First-principles data

Ca$_2$NiTa$_2$O$_8$ in C2/c
functional: r2SCAN+U
volume: 12.1 Å^3/atom

NiAs-type ScTe in P6$_3$/mmc
functional: LDA
volume: 24.0 Å^3/atom

monoclinic RbTaO$_3$
functional: r2SCAN
volume: 16.7 Å^3/atom
experiment: volume = 16.53 Å³/atom (diffraction)

ReCd$_{11}$As$_{24}$ in C222
functional: r2SCAN
volume: 25.1 Å^3/atom

Ir2ZnAl in Fm-3m
functional: HSE06
volume: 13.4 Å^3/atom

Rb2GdTmS4 in P-3m1
functional: r2SCAN+rVV10
volume: 26.8 Å^3/atom

CdMoF$_6$ in R-3, (0001)-plane biaxial strain: -0.8%
functional: r2SCAN+rVV10
volume: 13.8 Å^3/atom

Ga4PAs2Sb in P-4m2
functional: r2SCAN+D3(BJ)
volume: 23.2 Å^3/atom